Simulation summary

Ag2 Cu3 (I4/mmm) was studied in r2SCAN, where its bulk modulus B0 equals 130 GPa.

Ba2 Cu1 Zn1 (P63/mmc) was studied in r2SCAN, where its r2SCAN resistivity of a square wire of width 8 nm at 300 K, including any spin-orbit correction equals 62.0 uOhm cm, its r2SCAN Drude scattering time τ of electrons at 300 K, including any SOC correction equals 8.4 fs, its ρph(77 K) from Ziman's formula (r2SCAN, with any SOC correction) equals 10.80 uOhm cm, its plasma frequency ωp (r²SCAN, with any spin-orbit correction) equals 3.48 eV, its d ln ρe-ph/dT at T = 300 K (r2SCAN, SOC-corrected where applicable) equals 0.340 % per K and its electrical resistivity anisotropy ratio (max/min) equals 1.19.

Within r2SCAN+rVV10, a (110) slab of rock-salt SrSe (Fm-3m) (a half-occupied layer of SrSe termination above SrSe, from the bulk band edges) is found to have a surface electron affinity χ of 2.24 eV. When SrSe (Fm-3m) is measured, the surface electron affinity is 1.77 eV (temperature dependence of conductivity and thermionic emission).

Within r2SCAN+U shifted to the HSE06 gap, Mg1 O4 Ti2 (P1) is found to have a computed onset energy in excess of the band gap Eg of 0.28 eV, a direct absorption edge (α = 10 μm⁻¹) of 2.36 eV, an α_direct at λ = 589 nm of 3.2 per μm and an ideal solar cell efficiency η (thickness L = 0.5 μm, direct absorption) of 22.2 %.

As1 Cs1 Na2 (Fm-3m) was studied in LDA, where its harmonic average of the effective mass of holes over crystal directions equals 0.192 m_0, its Hill shear modulus equals 7.44 GPa, its polycrystalline Young's modulus (Hill) equals 20.24 GPa, its single-crystal elastic constant C11 equals 48.69 GPa and its single-crystal elastic constant C12 equals 11.62 GPa.

ZnScInSe3 (Cmcm) was studied in r2SCAN+rVV10, where its mean Bader atomic volume of zinc equals 13.1 Å³, its mean Bader atomic volume of scandium equals 10.8 Å³, its mean Bader atomic volume of indium equals 27.2 Å³ and its mean Bader atomic volume of selenium equals 31.1 Å³.

CdSc2InN (P4/mmm) was studied in MACE-MPA-0 (machine-learned potential) (remark: without LO-TO splitting), where its ω_max(Γ) equals 311 1/cm.

Within r2SCAN+U, O12 V5 (P21/c) is found to have a width of the fully spin-polarized energy window below the VBM of 1.29 eV and an energy of the other spin channel's band edge above the conduction band minimum of 0.09 eV.

Within r2SCAN+U, Ni1 O8 S2 Sr1 (R-3) (600 K) is found to have a median phonon MFP for thermal transport of 4.6 nm, a v_median of heat-carrying phonons of 2.7 km s⁻¹ and a median phonon lifetime (heat-carrying modes) of 1.4 ps.

Within r2SCAN+rVV10, S1 Se1 Sn1 (P63mc) is found to have an E_hull of 13 meV/atom, a cohesion energy of 3.55 eV per atom, a density of 5.17 g/cm^3 and an energy of formation including the spin-orbit interaction of -0.464 eV per atom.

A neutral vacant tantalum site (Vac_{Ta}) in C3 Nb4 Ta1 Ti1 (Cm) (36-atom host supercell) was studied in r2SCAN, where its mean outward NN displacement Δr around the defect equals 0.061 Å and its largest displacement magnitude among host-lattice atoms equals 0.092 Å.

Within r2SCAN, Rb2VOF5 (I4mm) is found to have a volume of 17.2 Å³ per atom.

Within r2SCAN, SnNb3(PO4)6 (R3) is found to have a number of electrons in occupied 5s states per Sn atom of 0.6, a DOS-weighted average of E − E_VBM over occupied Sn 5s states of -12.03 eV, a number of electrons in occupied 5p states per Sn atom of 0.9, a DOS-weighted average of E − E_VBM over occupied Sn 5p states of -8.99 eV, a number of electrons in occupied 4d states per Nb atom of 2.4 and a DOS-weighted average of E − E_VBM over occupied Nb 4d states of -7.16 eV.

Mg1 Nb4 S8 (P63/mmc) was studied in r2SCAN, where its elastic modulus c11 equals 192 GPa, its elastic modulus c12 equals 53.2 GPa, its elastic modulus c13 equals 21.6 GPa, its elastic modulus c33 equals 81.8 GPa and its elastic modulus c44 equals 27.5 GPa.

Within r2SCAN, B2 Mo1 Nb2 Ru5 (P4/mbm) is found to have a C_abs/V of a small sphere in water (400–700 nm) of 5.6 μm²/μm³ and a C_abs/V of a small sphere in water (700–1350 nm) of 2.2 μm²/μm³.

Cu6 Ga1 Ni1 (I4/mmm) was studied in r2SCAN, where its elastic modulus c11 equals 198 GPa, its elastic modulus c12 equals 162 GPa, its elastic modulus c13 equals 141 GPa, its elastic modulus c33 equals 205 GPa, its elastic modulus c44 equals 78.3 GPa and its elastic modulus c66 equals 107 GPa.